Computed values

PBEsol predicts that AlB2-type TiB2 (P6/mmm) has a direction-averaged CLTE at 300 K of 4.626 10⁻⁶/K, a Grüneisen parameter at 300 K of 1.274, a heat capacity at constant pressure (300 K) of 43.65 J/(mol K) and an entropy S at T = 298.15 K of 26.913 J/(mol K). As measured, TiB2 (P6/mmm) has a linear thermal expansion coefficient of 7.8 10⁻⁶/K (mean coefficient), a heat capacity of 44.15 J/(mol K) (298.15 K) and a standard entropy of 28.5 J/(mol K) (hexagonal, 298 K). PET-OMAD-S (machine-learned potential) gives zinc-blende SiGe a direction-averaged CLTE at 300 K of 3.750 10⁻⁶/K, a Grüneisen parameter at 300 K of 0.508, a heat capacity at constant pressure (300 K) of 43.30 J/(mol K) and an entropy S at T = 298.15 K of 51.94 J/(mol K). PBEsol gives rock-salt ScN (Fm3̄m) a direction-averaged CLTE at 300 K of 7.642 10⁻⁶/K, a Grüneisen parameter at 300 K of 1.752, a heat capacity at constant pressure (300 K) of 38.18 J/(mol K) and an entropy S at T = 298.15 K of 29.92 J/(mol K). Experimentally, ScN (Fm-3m) has a linear thermal expansion coefficient of 8.4 10⁻⁶/K (face-centred cubic, 293 to 1343 K), a heat capacity of 37 J/(mol K) and a standard entropy of 30 J/(mol K). PET-OMAD-S (machine-learned potential) predicts that cubic Ir₃Cu (Pm3̄m) has a direction-averaged CLTE at 300 K of 8.954 10⁻⁶/K, a Grüneisen parameter at 300 K of 2.712, a heat capacity at constant pressure (300 K) of 98.12 J/(mol K) and an entropy S at T = 298.15 K of 151.28 J/(mol K). PET-OMAD-S (machine-learned potential) gives α-W a direction-averaged CLTE at 300 K of 5.202 10⁻⁶/K, a Grüneisen parameter at 300 K of 1.828, a heat capacity at constant pressure (300 K) of 24.00 J/(mol K) and an entropy S at T = 298.15 K of 33.85 J/(mol K). Experimentally, it has a linear thermal expansion coefficient of 4.4 10⁻⁶/K (bcc), a Grüneisen parameter of 1.62 (bcc), a heat capacity of 24.5 J/(mol K) (bcc, 298 K) and a standard entropy of 33.48 J/(mol K) (298 K). PET-OMAD-S (machine-learned potential) gives tetragonal MoSrO₄ a direction-averaged CLTE at 300 K of 12.60 10⁻⁶/K, a Grüneisen parameter at 300 K of 1.165, a heat capacity at constant pressure (300 K) of 117.24 J/(mol K) and an entropy S at T = 298.15 K of 138.18 J/(mol K). In experiments on it, the linear thermal expansion coefficient is 11.5 10⁻⁶/K (powder, 298 to 1273 K, high-temperature X-ray diffraction), the Grüneisen parameter is 1.034 (Hill average from single-crystal elastic constants, ultrasonic pulse), the heat capacity is 27.982 cal/(mol K) (298 K) and the standard entropy is 30.8 cal/(mol K) (298 K). PET-OMAD-S (machine-learned potential) gives tetragonal Al₂OsNi (P4/mmm) a direction-averaged CLTE at 300 K of 8.732 10⁻⁶/K, a Grüneisen parameter at 300 K of 1.777, a heat capacity at constant pressure (300 K) of 89.52 J/(mol K) and an entropy S at T = 298.15 K of 100.88 J/(mol K). PET-OMAD-S (machine-learned potential) gives cubic Rh (Fm3̄m) a direction-averaged CLTE at 300 K of 8.406 10⁻⁶/K, a Grüneisen parameter at 300 K of 2.405, a heat capacity at constant pressure (300 K) of 23.82 J/(mol K) and an entropy S at T = 298.15 K of 29.73 J/(mol K). In the lab, it shows a linear thermal expansion coefficient of 8.4 10⁻⁶/K (293 K, selected literature value), a Grüneisen parameter of 2.26 (at normal volume (V/V0 = 1)), a heat capacity of 24.98 J/(mol K) (fcc) and a standard entropy of 31.51 J/(mol K) (fcc, 298.15 K). PBEsol predicts that face-centered cubic Pb has a direction-averaged CLTE at 300 K of 22.74 10⁻⁶/K, a Grüneisen parameter at 300 K of 2.348, a heat capacity at constant pressure (300 K) of 26.34 J/(mol K) and an entropy S at T = 298.15 K of 62.03 J/(mol K). Experiment gives Pb (Fm-3m) a linear thermal expansion coefficient of 29.4 10⁻⁶/K (A1 (fcc), 273 to 373 K), a Grüneisen parameter of 2.73 (293 K, from expansion), a heat capacity of 26.7 J/(mol K) (labelled c_v) and a standard entropy of 64.8 J/(mol K) (298.15 K, evaluated compilation). LDA predicts that rock-salt SrS has a direction-averaged CLTE at 300 K of 12.23 10⁻⁶/K, a Grüneisen parameter at 300 K of 1.414, a heat capacity at constant pressure (300 K) of 47.80 J/(mol K) and an entropy S at T = 298.15 K of 66.04 J/(mol K). Experimentally, SrS (Fm-3m) has a linear thermal expansion coefficient of 14 10⁻⁶/K (rock salt, 298 K), a heat capacity of 48.7 J/(mol K) (298 K) and a standard entropy of 16.3 cal/(mol K) (298.15 K, low-temperature calorimetry). PET-OMAD-S (machine-learned potential) predicts that Al4PN3 (P-43m) has a direction-averaged CLTE at 300 K of 1.215 10⁻⁶/K, a Grüneisen parameter at 300 K of 0.248, a heat capacity at constant pressure (300 K) of 140.64 J/(mol K) and an entropy S at T = 298.15 K of 111.44 J/(mol K). PET-OMAD-S (machine-learned potential) gives Al4Sb3As (P-43m) a direction-averaged CLTE at 300 K of 4.144 10⁻⁶/K, a Grüneisen parameter at 300 K of 0.496, a heat capacity at constant pressure (300 K) of 181.44 J/(mol K) and an entropy S at T = 298.15 K of 254.56 J/(mol K).